First-principles data

r2SCANh gives triclinic CsAs3O4Cl2 [P1] a volume of 25.1 Å³/atom. DFT-r2SCAN predicts that tetragonal Hg3Rb2Cl4 [I4/mmm] has a volume of 33.5 Å³/atom. PET-OMat-S+D3(BJ) (machine-learned potential) gives zinc-blende aluminium phosphide a volume of 20.3 Å³/atom. DFT-PBEsol predicts that tetragonal AlRu2Ta [P4/mmm] has a volume of 14.3 Å³/atom. DFT-r2SCAN predicts that zinc-blende AlAs [F-43m] (at 0.5 GPa) has a volume of 22.8 Å³/atom. As measured, AlAs (F-43m) at ambient pressure has a volume of 22.67 Å³/atom (diffraction). DFT-PBEsol gives rhombohedral lanthanum oxyfluoride a volume of 15.5 Å³/atom. Measurements on LaOF (R-3m) find a volume of 15.96 Å³/atom (diffraction). DFT-r2SCAN predicts that cubic sodium hexafluoroantimonate(V) [Fm-3m] (+1.5% uniaxial strain parallel to [111]) has a volume of 17.7 Å³/atom. When unstrained NaSbF6 (Fm-3m) is measured, the volume is 17.13 Å³/atom (diffraction). DFT-r2SCAN predicts that orthorhombic LaNaCs2As2 [Ibam] has a volume of 38.6 Å³/atom. WC predicts that rhombohedral NaNCO [R3m] (at a pressure of 4 GPa) has a volume of 12.8 Å³/atom. When NaNCO (R3m) at ambient pressure is measured, the volume is 13.93 Å³/atom (diffraction). DFT-PBEsol predicts that Ag2As2S3Te3 [Cm] has a volume of 24.7 Å³/atom. DFT-r2SCAN predicts that rhombohedral CuRhH2 [R-3m] has a volume of 8.5 Å³/atom. DFT-r2SCAN gives RbBaSrCd6 [Imm2] a volume of 31.4 Å³/atom.